DFT results

At the r²SCAN level, tetragonal Ca2MgPd4Sb3 [P-4m2, No. 115] shows a plasma energy of 4.11 eV, an rms Fermi velocity ⟨v_F²⟩^(1/2) of 5.81 ×10⁵ m/s, a ρ0 × λ of 17.5 ×10⁻¹⁶ Ω m², a lowest plasma frequency ωp of 3.94 eV, a maximum Drude plasma frequency of 4.20 eV and a ρ0λ along the best axis of 16.1 ×10⁻¹⁶ Ω m². According to r²SCAN, the (001) surface of Pd2AsSe [P21/c] (14.2 Å film) has a γ_surf of 0.82 J/m². At the r²SCAN level, Ti2Co3Ga2 [R-3m] shows a dNN(Co–Ga) of 2.42 Å and a dNN(Ti–Co) of 2.42 Å. According to r²SCAN, NbBO4 [I-4] has a mean atoms-in-molecules (AIM) basin volume for Nb of 11.9 Å³, a mean atoms-in-molecules (AIM) basin volume for B of 1.1 Å³ and a mean atoms-in-molecules (AIM) basin volume for O of 18.0 Å³. According to r²SCAN+rVV10 with HSE06 band edges, Zn vacancy in Cd3ZnSe4 [P-43m] (in the growth that favours it most) has a defect formation energy of the +4 charge state for EF at the valence band edge of 2.34 eV, a defect formation energy of the +3 charge state for EF at the valence band edge of 1.85 eV, a defect formation energy of the +2 charge state for EF at the valence band edge of 1.61 eV, a defect formation energy of the 0 charge state for EF at the valence band edge of 2.37 eV, a defect formation energy of the -1 charge state for EF at the valence band edge of 2.54 eV and a defect formation energy of the -2 charge state for EF at the valence band edge of 3.38 eV. According to r²SCAN, Mg3Au4Ga4 [Immm] has an interband ε2 at 3 eV of 13 and an interband ε2 at 5 eV of 3.6. At the r²SCAN level, BaPtAsO6 [P312] shows an αs (opaque sample) of 85 %, a visible light transmittance of a 10 nm film of 85 % and a mean imaginary part of the interband dielectric function from 800 to 2500 nm of 1.8. According to LDA, w-InN ([1-100]–[0001] shear strain: +1.5%) (remark: without LO-TO splitting) has a highest phonon wavenumber at q = 0 (without LO–TO splitting) of 579 cm-1. Measurements on InN (F-43m) find a highest zone-centre phonon of 457 cm⁻¹ (film, Raman scattering). At the r²SCAN level, a self-trapped electron in Y2OS2 [P21/c] shows a self-trapping energy of 0.14 eV, a depth of the level below the bottom of the conduction band of 0.64 eV and a lattice deformation energy of 0.50 eV. At the r²SCAN+U shifted to the HSE06 gap level, CaTi2O4-type Fe3O4 shows a RI at 589 nm (along a) of 2.65, a refractive index along the b axis at 589 nm of 1.92 and a refractive index for 589 nm light polarised parallel to the c-axis of 2.50. In the lab, Fe3O4 (Fd-3m) shows a refractive index of 2.42 (at 589 nm, 298 K). In the lab, Fe3O4 (magnetite, Fd-3m) shows a refractive index of 2.42 (visible). According to r²SCAN+U+rVV10 shifted to the HSE06 gap, triclinic Br2FeO3Sb2 [P-1, No. 2] has a n (λ = 589 nm, E at 32° to c) of 2.15, a n (λ = 589 nm, E at 22° to b) of 2.29 and a refractive index n at 29° from [100] (λ = 589 nm) of 2.46. According to r²SCAN+U, monoclinic BaCsF12Fe3 [C2/c, No. 15] has an energy above the ground-state hull of 2 meV/atom and a theoretical density of 4.09 g/cm^3.